tetragonal strontium titanium hafnium oxide Sr<sub>2</sub>TiHfO<sub>6</sub> [I4/m] | SevenNet-0+D3(BJ) (machine-learned potential) | softest optical mode frequency at q = 0 (negative if unstable) -39.23 cm⁻¹
cubic Zn<sub>4</sub>S<sub>3</sub>Se [P-43m] | PBEsol | softest optical mode frequency at q = 0 (negative if unstable) 83.56 cm⁻¹ | Tr(κ<sub>L</sub>)/3 at 300 K 20.84 W/mK | average lattice thermal conductivity of the isotopically pure crystal at 300 K 22.23 W/mK
cubic TiSiO<sub>4</sub> [F-43m] | MACE-MPA-0 (machine-learned potential) | softest optical mode frequency at q = 0 (negative if unstable) -58.03 cm⁻¹
hexagonal hafnium titanium nitride HfTiN<sub>2</sub> [P-6m2] | r2SCAN | softest optical mode frequency at q = 0 (negative if unstable) 189.7 cm⁻¹ | e-ph resistivity at 300 K (I ∥ ab) 36.20 μΩ-cm | c-axis resistivity due to electron-phonon scattering at 300 K 14.65 μΩ-cm | electron-phonon coupling strength λ 0.420 | electronic mean free path at T = 300 K 7.173 nm
tetragonal Pb<sub>2</sub>GeSn [P-4m2] | MACE-MPA-0 (machine-learned potential) | softest optical mode frequency at q = 0 (negative if unstable) 23.25 cm⁻¹
MoTaW2 [P4mm] | SevenNet-0 (machine-learned potential) | softest optical mode frequency at q = 0 (negative if unstable) 68.23 cm⁻¹
ZnOsO4 [P2/c] | MACE-MPA-0 (machine-learned potential) | softest optical mode frequency at q = 0 (negative if unstable) 94.57 cm⁻¹
wurtzite AlN, -3% [1-100] uniaxial strain | PBEsol | softest optical mode frequency at q = 0 (negative if unstable) 226.1 cm⁻¹ | Tr(κ<sub>L</sub>)/3 at 300 K 325.3 W/mK | κ<sub>ph</sub>(300 K) perpendicular to the c axis 338.7 W/mK | c-axis lattice thermal conductivity at 300 K 298.4 W/mK | average lattice thermal conductivity of the isotopically pure crystal at 300 K 325.7 W/mK [measured: unstrained AlN (P63mc): thermal conductivity = 316 W/(m K) (single crystal, 295 K), thermal conductivity = 260 W/(m K) (substrate ceramic); unstrained AlN (wurtzite, P63mc): thermal conductivity = 2.85 W/(cm K) (300 K, highest measured value)]